r²SCAN gives ThBeSn (I4$_1$md) an energy of formation of -0.47 eV per atom. r²SCAN+rVV10 gives BaSrNH (R3m) a volume of 21.4 Å³ per atom. r²SCAN+rVV10 gives NbIBr$_3$ (Immm) a density of 4.93 g/cm³, an energy above competing phases of 4 meV/atom and a cohesive energy of 3.48 eV/atom. r²SCAN+rVV10 gives Tl$_3$LaTe$_3$ (R3c) a volume of 35.2 Å³ per atom. r²SCAN+rVV10 gives CdThV2O8 (I-4m2) a density of 5.74 g/cm³, an energy above competing phases of -19 meV/atom and a cohesive energy of 6.20 eV/atom. GW (G0W0@PBE) gives zinc-blende Si$_{0.5}$Ge$_{0.5}$ (under 0.5 GPa) a theoretical smallest direct gap of 2.294 eV. LDA gives BaCu2S2 (I4/mmm) (remark: doubtful) a hole mass (harmonic mean over directions) of 0.325 m_e. r²SCAN gives ZnSe$_2$S (Ama2) an electronic permittivity of 7.27, a lowest optical vibration at Γ of 28 cm⁻¹, a highest vibration at Γ, with the longitudinal shift of 345 cm⁻¹ and a polar coupling factor 1/ε∞ − 1/ε0 of 0.0324. r²SCAN predicts that RbCoCl$_3$ (Pm$\bar{3}$m) has a density of 3.52 g/cm³, an energy above competing phases of 74 meV/atom and a cohesive energy of 3.34 eV/atom. r²SCAN gives marcasite-type OsP2 (Pnnm) an electronic permittivity of 16.17, a lowest optical vibration at Γ of 157 cm⁻¹ and a highest vibration at Γ, with the longitudinal shift of 538 cm⁻¹. r²SCAN predicts that LaRuIn5 (P4/mmm) has a density of 7.96 g/cm³, an energy above competing phases of -6 meV/atom, a cohesive energy of 3.61 eV/atom and a states at Fermi level of 0.37 per eV per atom. PBEsol predicts that AlB2-type TaB2 (P6/mmm) (+1.8% shear strain between [1-100] and [0001]) has a resistivity at 300 K of 9.7 μΩ cm. Experimentally, unstrained TaB2 (P6/mmm) has a resistivity of 32.5 μΩ cm (300 K). r²SCAN+rVV10 predicts that monoclinic CdSO₄·H₂O (No. 14) has an energy of formation of -1.43 eV per atom. Experimentally, it has a formation enthalpy of -295.6 kcal/mol for CdSO4(H2O)1 (298 K). r²SCAN gives P$_2$O$_5$ (Fdd2) a density of 2.66 g/cm³, an energy above competing phases of 7 meV/atom and a cohesive energy of 5.11 eV/atom. Experiment gives it a density of 2.72 g/cm³ (O-form, orthorhombic). Experiment gives P4O10 (phase not stated) a cohesive energy of 6734.3 kJ/mol (enthalpy of atomisation at 298 K). PET-OMat, quasi-harmonic to first order (on a structure that the potential relaxed and DFT didn't) predicts that FePO$_4$ (I$\bar{4}$) has a mean linear thermal expansion at 300 K by a learned potential of -1.6 10⁻⁶/K, a thermal expansion along a at 300 K by a learned potential of -35.4 10⁻⁶/K, a thermal expansion along b at 300 K by a learned potential of -35.4 10⁻⁶/K and a thermal expansion along c at 300 K by a learned potential of 66.1 10⁻⁶/K. PET-OMat-S (machine-learned potential) gives Ta$_2$Si (P$\bar{3}$m1) an energy of formation of 0.01 eV per atom. In the lab, Ta2Si (I4/mcm) shows a formation enthalpy of -30 kcal/mol (298 K). PET-MAD-S 1.6+D3(BJ) (machine-learned potential) predicts that InGaAlN$_3$ (P3m1) has a lowest optical phonon at the zone centre (negative if imaginary) of 95.98 cm⁻¹. r²SCAN predicts that beta-MoGe$_2$ (I4/mmm) has a phonon-limited resistivity at 300 K along the best direction in r2SCAN of 19.61 μΩ cm, a ratio of the highest to the lowest resistivity by direction in r2SCAN of 1.66, a phonon-limited resistivity at 77 K by Ziman's formula in r2SCAN of 2.88 μΩ cm, a rise of the phonon-limited resistivity with temperature at 300 K in r2SCAN of 0.383 % per K, a Drude lifetime of the electrons at 300 K in r2SCAN of 39.2 fs and a plasma energy in r2SCAN of 2.16 eV. r²SCAN gives Au$_3$TlBi$_2$ (P$\bar{6}$m2) a volume of 26.1 Å³ per atom. PBEsol predicts that CaCd$_2$P$_2$ (P$\bar{3}$m1) ((0001) biaxial strain, ε = -1.2%) has a lowest optical phonon at the zone centre (negative if imaginary) of 79.44 cm⁻¹, a mean lattice thermal conductivity at 300 K of 3.671 W/(m K), a lattice thermal conductivity across the c axis at 300 K of 3.917 W/(m K), a lattice thermal conductivity along the c axis at 300 K of 3.178 W/(m K) and a mean lattice thermal conductivity at 300 K with a single isotope of each element of 3.720 W/(m K). r²SCAN gives NaLiTe (P6$_3$mc) a volume of 24.1 Å³ per atom. In experiments on NaLiTe (Pnma), the volume is 25.07 Å³/atom (diffraction). PBE gives Hf$_4$Ti$_4$Si$_5$ (Cmmm) a volume of 18.4 Å³ per atom. r²SCAN+rVV10 predicts that BiCr$_3$S$_6$ (C2/m) has a net moment of 0.90 μB per atom. r²SCAN gives InSn$_2$I$_5$ (I4/mcm) a mean electron mass of 0.32 electron masses. HSE06 gives LiBN$_2$H$_6$ (P1) a theoretical band gap of 5.88 eV. PBEsol predicts that In$_2$GaN$_3$ (P$\bar{3}$m1) has an elastic constant C33 of 387.5 GPa, an elastic constant C44 of 102.6 GPa, a Poisson's ratio (Hill average) of 0.288, a longitudinal speed of sound in a polycrystal of 6.223 km/s, a transverse speed of sound in a polycrystal of 3.398 km/s and an elastic Debye temperature of 499.6 K. r²SCAN+U predicts that Na$_2$NiFeO$_4$ (P$\bar{1}$) has a theoretical band gap of 0.75 eV. EAM (force field) gives WTa2 (P-3m1) a volume of 17.2 Å³ per atom. PBEsol predicts that ZnTe (F-43m) has a bulk modulus of 51 GPa. Measurements on it find a bulk modulus of 51 GPa. HSE06+D3 predicts that Sn$_2$P$_2$Se$_6$ (R$\bar{3}$) has a theoretical band gap of 1.39 eV. In experiments on Sn2P2Se6 (Pc), the band gap is 2.0 eV (77 K). r²SCAN predicts that TlPbBO3 (P3) has a density of 6.44 g/cm³. r²SCAN gives Cs$_7$AuC$_{58}$ (P2/m) a volume of 14.4 Å³ per atom.